[r²SCAN] NdCoC2 (Cc): ΔE_hull = 0.0 meV/atom, density of states at the Fermi level = 0.16 per eV per atom, bare electronic specific heat coefficient γ = 1.48 mJ/(mol K²), ρ_calc = 7.31 g/cc, net magnetic moment excluding 4f moments = 0.00 μB per formula unit
[r²SCAN] Ti6PdGe (Pm-3): ΔE_hull = 21 meV/atom, E_coh = 4.91 eV/atom, density of states at the Fermi level = 1.07 per eV per atom, bare electronic specific heat coefficient γ = 20.24 mJ/(mol K²), ρ_calc = 6.05 g/cc
[r²SCAN] Ni6GaAl2 (P-3m1): ΔE_hull = 80 meV/atom, E_coh = 4.60 eV/atom, density of states at the Fermi level = 0.63 per eV per atom, bare electronic specific heat coefficient γ = 13.32 mJ/(mol K²), ρ_calc = 7.78 g/cc
[r²SCAN] BiReO4 (Cmcm): ΔE_hull = 3 meV/atom, E_coh = 5.11 eV/atom, density of states at the Fermi level = 0.17 per eV per atom, bare electronic specific heat coefficient γ = 2.34 mJ/(mol K²), ρ_calc = 9.57 g/cc, spin-orbit-corrected formation energy per atom = -1.496 eV/atom
[r²SCAN] Y3Ge2S (Immm): ΔE_hull = 63 meV/atom, E_coh = 5.26 eV/atom, density of states at the Fermi level = 0.41 per eV per atom, bare electronic specific heat coefficient γ = 5.82 mJ/(mol K²), ρ_calc = 5.11 g/cc
[r²SCAN] Mg2CoIrGe2 (Ibam): ΔE_hull = 46 meV/atom, E_coh = 4.18 eV/atom, density of states at the Fermi level = 0.43 per eV per atom, bare electronic specific heat coefficient γ = 6.12 mJ/(mol K²), ρ_calc = 7.55 g/cc, spin-orbit-corrected formation energy per atom = -0.333 eV/atom
[r2SCAN+rVV10] Y5Si2Sb2 (Cmce): ΔE_hull = 0.0 meV/atom, E_coh = 5.20 eV/atom, density of states at the Fermi level = 0.70 per eV per atom, bare electronic specific heat coefficient γ = 14.85 mJ/(mol K²), ρ_calc = 5.32 g/cc, spin-orbit-corrected formation energy per atom = -1.094 eV/atom
[r²SCAN] Y2CoGa (Amm2): ΔE_hull = 106 meV/atom, E_coh = 4.30 eV/atom, density of states at the Fermi level = 0.95 per eV per atom, bare electronic specific heat coefficient γ = 9.00 mJ/(mol K²), ρ_calc = 5.71 g/cc
[r²SCAN] CeEuCo2Ge2C (Cm): ΔE_hull = 12 meV/atom, E_coh = 4.93 eV/atom, density of states at the Fermi level = 0.54 per eV per atom, bare electronic specific heat coefficient γ = 8.89 mJ/(mol K²), ρ_calc = 7.73 g/cc
[r²SCAN] Ta2IrAl3 (P63/mmc): ΔE_hull = 0.0 meV/atom, E_coh = 6.29 eV/atom, density of states at the Fermi level = 0.51 per eV per atom, bare electronic specific heat coefficient γ = 7.20 mJ/(mol K²), ρ_calc = 11.53 g/cc, spin-orbit-corrected formation energy per atom = -0.655 eV/atom
[r²SCAN] Mg8IrGa2 (C2/m): ΔE_hull = 33 meV/atom, E_coh = 2.61 eV/atom, density of states at the Fermi level = 0.30 per eV per atom, bare electronic specific heat coefficient γ = 7.8 mJ/(mol K²), ρ_calc = 4.10 g/cc, spin-orbit-corrected formation energy per atom = -0.197 eV/atom
[r²SCAN] Sr2Ir2Al (Immm): ΔE_hull = 57 meV/atom, E_coh = 4.80 eV/atom, density of states at the Fermi level = 0.37 per eV per atom, bare electronic specific heat coefficient γ = 4.40 mJ/(mol K²), ρ_calc = 8.57 g/cc, spin-orbit-corrected formation energy per atom = -0.499 eV/atom
[r²SCAN] Sc2MgPt2 (Immm): ΔE_hull = 35 meV/atom, E_coh = 5.29 eV/atom, density of states at the Fermi level = 0.78 per eV per atom, bare electronic specific heat coefficient γ = 9.20 mJ/(mol K²), ρ_calc = 8.90 g/cc, spin-orbit-corrected formation energy per atom = -1.053 eV/atom
[r²SCAN] omega-phase FeCu2Al7: ΔE_hull = 9 meV/atom, E_coh = 3.97 eV/atom, density of states at the Fermi level = 0.24 per eV per atom, bare electronic specific heat coefficient γ = 5.6 mJ/(mol K²), ρ_calc = 4.29 g/cc; vs expt.: density 4.3 g/cm³ (tetragonal, β(FeCu))
[r²SCAN] VCoSb (F-43m): ΔE_hull = 53 meV/atom, E_coh = 4.16 eV/atom, density of states at the Fermi level = 0.96 per eV per atom, bare electronic specific heat coefficient γ = 6.81 mJ/(mol K²), ρ_calc = 7.84 g/cc, spin-orbit-corrected formation energy per atom = -0.180 eV/atom
[r²SCAN] BaPt5Sn2 (Immm): ΔE_hull = 124 meV/atom, E_coh = 5.16 eV/atom, density of states at the Fermi level = 0.57 per eV per atom, bare electronic specific heat coefficient γ = 10.72 mJ/(mol K²), ρ_calc = 13.68 g/cc, spin-orbit-corrected formation energy per atom = -0.495 eV/atom
[r²SCAN] ScPdGe (P-62m): ΔE_hull = 0.0 meV/atom, E_coh = 4.98 eV/atom, density of states at the Fermi level = 0.59 per eV per atom, bare electronic specific heat coefficient γ = 4.14 mJ/(mol K²), ρ_calc = 7.25 g/cc; vs expt.: Sommerfeld coefficient 6.39 mJ/(mol K²) (from 1 to 5 K, from the heat capacity, on a polycrystal)
[r²SCAN] BaAl2Si2 (P-3m1): ΔE_hull = 29 meV/atom, E_coh = 4.05 eV/atom, density of states at the Fermi level = 0.11 per eV per atom, bare electronic specific heat coefficient γ = 1.30 mJ/(mol K²), ρ_calc = 3.39 g/cc
[r²SCAN] PtCu2Au (Fm-3m): ΔE_hull = 28 meV/atom, E_coh = 4.33 eV/atom, density of states at the Fermi level = 0.31 per eV per atom, bare electronic specific heat coefficient γ = 2.96 mJ/(mol K²), ρ_calc = 15.54 g/cc, spin-orbit-corrected formation energy per atom = -0.103 eV/atom
[r²SCAN] Mg2AgAu3 (C2/m): ΔE_hull = 74 meV/atom, E_coh = 3.13 eV/atom, density of states at the Fermi level = 0.24 per eV per atom, bare electronic specific heat coefficient γ = 3.48 mJ/(mol K²), ρ_calc = 11.75 g/cc, spin-orbit-corrected formation energy per atom = -0.373 eV/atom
[r²SCAN] Cu5ZnSi (Cmcm): ΔE_hull = 62 meV/atom, E_coh = 3.69 eV/atom, density of states at the Fermi level = 0.20 per eV per atom, bare electronic specific heat coefficient γ = 3.22 mJ/(mol K²), ρ_calc = 7.90 g/cc
[r²SCAN] Zr2V2C3 (C2/m): ΔE_hull = 82 meV/atom, E_coh = 6.96 eV/atom, density of states at the Fermi level = 0.45 per eV per atom, bare electronic specific heat coefficient γ = 7.42 mJ/(mol K²), ρ_calc = 6.11 g/cc
[r²SCAN] Ir2InGa2 (P4/mbm): ΔE_hull = 99 meV/atom, E_coh = 4.80 eV/atom, density of states at the Fermi level = 0.25 per eV per atom, bare electronic specific heat coefficient γ = 2.95 mJ/(mol K²), ρ_calc = 13.32 g/cc, spin-orbit-corrected formation energy per atom = -0.311 eV/atom
[r²SCAN] La8Al2Si (C2/m): ΔE_hull = 47 meV/atom, E_coh = 4.24 eV/atom, density of states at the Fermi level = 0.83 per eV per atom, bare electronic specific heat coefficient γ = 21.6 mJ/(mol K²), ρ_calc = 5.81 g/cc
[r²SCAN] Hf2V4Ga3C3 (C2/c): ΔE_hull = 0.0 meV/atom, E_coh = 5.93 eV/atom, density of states at the Fermi level = 0.46 per eV per atom, bare electronic specific heat coefficient γ = 13.0 mJ/(mol K²), ρ_calc = 8.70 g/cc, spin-orbit-corrected formation energy per atom = -0.703 eV/atom
[r²SCAN] Nb4C3As (P63/mmc): ΔE_hull = 22 meV/atom, E_coh = 7.11 eV/atom, density of states at the Fermi level = 0.24 per eV per atom, bare electronic specific heat coefficient γ = 4.48 mJ/(mol K²), ρ_calc = 7.87 g/cc
[r²SCAN] CaNiH4 (Cmcm): ΔE_hull = 0.0 meV/atom, E_coh = 3.12 eV/atom, density of states at the Fermi level = 0.05 per eV per atom, bare electronic specific heat coefficient γ = 0.66 mJ/(mol K²), ρ_calc = 3.33 g/cc
[r²SCAN] YScCS (R3m): ΔE_hull = 33 meV/atom, E_coh = 6.19 eV/atom, density of states at the Fermi level = 0.011 per eV per atom, bare electronic specific heat coefficient γ = 0.12 mJ/(mol K²), ρ_calc = 4.31 g/cc
[r²SCAN] Ni3Cu2Al3 (P-1): ΔE_hull = 108 meV/atom, E_coh = 4.46 eV/atom, density of states at the Fermi level = 0.41 per eV per atom, bare electronic specific heat coefficient γ = 7.68 mJ/(mol K²), ρ_calc = 6.75 g/cc
[r²SCAN] Mg6Ag5Au (Cmmm): ΔE_hull = 0.0 meV/atom, E_coh = 2.62 eV/atom, density of states at the Fermi level = 0.26 per eV per atom, bare electronic specific heat coefficient γ = 7.4 mJ/(mol K²), ρ_calc = 6.81 g/cc, spin-orbit-corrected formation energy per atom = -0.289 eV/atom
[r²SCAN] Sr2EuReO6 (P21/c): ΔE_hull = 5 meV/atom, E_coh = 5.78 eV/atom, density of states at the Fermi level = 0.42 per eV per atom, bare electronic specific heat coefficient γ = 9.9 mJ/(mol K²), ρ_calc = 7.07 g/cc, spin-orbit-corrected formation energy per atom = -2.742 eV/atom
[r²SCAN] Cr2IrB2 (Pnnm): ΔE_hull = 20 meV/atom, E_coh = 5.65 eV/atom, density of states at the Fermi level = 0.42 per eV per atom, bare electronic specific heat coefficient γ = 4.90 mJ/(mol K²), ρ_calc = 10.36 g/cc, spin-orbit-corrected formation energy per atom = -0.354 eV/atom